First-principles data

Crystal  Space group  Case  Theory  Remark  Result  expt.
IrSe2F  C2/m  -  r2SCAN+SOC  -  SOC-induced valence-band spin splitting 0.00 meV; valence-band spin-splitting strength αv 0.00 eV Å; conduction-band spin splitting 0.00 meV; spin-splitting coefficient αCB 0.00 eV Å  -
Rb2Pt  Fm-3m  -  DFT (PBEsol)  -  lowest zone-centre optic mode frequency (negative when imaginary) 68.60 cm^-1; average ε∞ 4.921; static refractive index n(0) averaged over directions 2.218; birefringence (ne − no) 0.000  -
GaSe (0001) [P6_3/mmc] on hexagonal MoS2 (0001)  -  -  r2SCAN+rVV10 with HSE06 band edges  -  hole barrier from GaSe into MoS2 0.28 eV; electron barrier from MoS2 into GaSe 0.62 eV  -
ScPd6Pb  P4/mmm  -  r2SCAN meta-GGA  -  average QTAIM charge of Sc 1.68 e; average QTAIM charge of Pd -0.39 e; average QTAIM charge of Pb 0.66 e  -
C14H12N2O5S  P2_1  -  r2SCAN+rVV10 shifted to the HSE06 gap  -  long-wavelength index of refraction 1.81; high-frequency dielectric constant ε∞ 3.29; n(589 nm) 1.87; birefringence Δn at long wavelengths 0.180; birefringence (λ = 589 nm) 0.186; Abbe number 17  -
SiSTe  R-3m  -  HSE06+D3(BJ)  -  bulk modulus B 45 GPa  -
CaNiCrO(PO4)2  Pnma  -  r2SCAN+U  -  electric field gradient Vzz at Ca -2.62 ×10²¹ V/m²; quadrupole asymmetry parameter for calcium 0.89; size of the Ca NMR quadrupolar coupling CQ 2.59 MHz; frequency of the uppermost Ca NQR line 0.507 MHz; electric field gradient Vzz at Ni 1.35 ×10²¹ V/m²; quadrupole asymmetry parameter for nickel 0.78  -
alpha-NaFeO2  R-3m  -  r2SCAN+U  -  3d-projected electron count per Fe site in the occupied bands 5.7; band center ε_3d − E_VBM of occupied Fe states -5.80 eV; 2p-projected electron count per O site in the occupied bands 5.2; band center ε_2p − E_VBM of occupied O states -2.61 eV  -
BaLaCuS3  Pnma  -  r2SCAN meta-GGA  -  net magnetic moment μ 0.00 μB per atom  -
Gd2In  P6_3/mmc  -  DFT (PBEsol)  without LO-TO splitting  ω_max(Γ) 139 cm^-1  -
rock-salt lead telluride  -  under uniaxial strain of +2.4% in the [111] direction  r2SCAN+rVV10  -  cell volume per atom 34.6 Å³/atom  unstrained PbTe (Fm-3m): volume 33.90 Å³/atom (diffraction)
SrRhBi  P2_1/c  -  r2SCAN+rVV10  -  unscreened Drude plasma frequency ħω_p 1.98 eV; smallest principal Drude plasma energy ħω_p 1.45 eV; lowest volume plasmon energy Ep 11.46 eV; opaque-surface solar absorptance α_sol 51 %; visible transmittance T_vis at a film thickness of 10 nm 34 %; energy width ΔE of the hyperbolic window 0.00 eV  -